- ScPt2Ni [P4/mmm, no. 123]: SCAN average DOS within approximately ±0.2 eV of the Fermi level 0.441 states/eV per atom, average Fermi velocity 3.919 10⁵ m/s, electron spin polarization in an energy window around EF -65.72 %, largest local magnetic moment (spin contribution) 0.638 μ_B
- LiCaAlF6 (LiCAF): PBE0 average volume per atom 11.7 Å³ per atom [expt.: volume = 11.57 Å³/atom (diffraction)]
- ZnIn4P4S [R3m], holes: HSE06 + spin-orbit coupling S at carrier concentration 1e+18 cm⁻³ and T = 600 K 564 uV/K, S at carrier concentration 1e+19 cm⁻³ and T = 600 K 368 uV/K, S at carrier concentration 1e+20 cm⁻³ and T = 600 K 186 uV/K, S at carrier concentration 1e+21 cm⁻³ and T = 600 K 51 uV/K
- K3B6O10Br [R3m, no. 160], at T = 300 K: DFT (r2SCAN) intragrain lattice thermal conductivity along a for a grain size of 100 nm 2.0 W m-1 K-1, κL along b in a single 100 nm grain 2.0 W m-1 K-1, lattice thermal conductivity along the c axis within a single 100 nm grain 1.8 W m-1 K-1
- amorphous In84Si10Sn6 oxide: r2SCAN+rVV10 (remark: a learned potential made the glass) mean Born charge of In 3.27 e, mean Born charge of O -2.09 e, mean Born charge of Si 3.29 e, mean Born charge of Sn 4.00 e
- Rb3CrNp3Se8 [R-3m, no. 166]: r2SCAN+rVV10 charge-current spin polarization Pj 100 %
- CaPdZn2Si [Imm2, no. 44]: DFT (r2SCAN) CIE 1976 lightness 82, CIELAB a* 0.00, color parameter b* 6, metric chroma C*ab 6
- ScFe6Sn6 [P6/mmm]: DFT (r2SCAN) elastic stiffness constant C11 204 GPa, elastic stiffness constant C12 62.3 GPa, elastic stiffness constant C13 45.5 GPa, elastic stiffness constant C33 249 GPa, elastic stiffness constant C44 49.4 GPa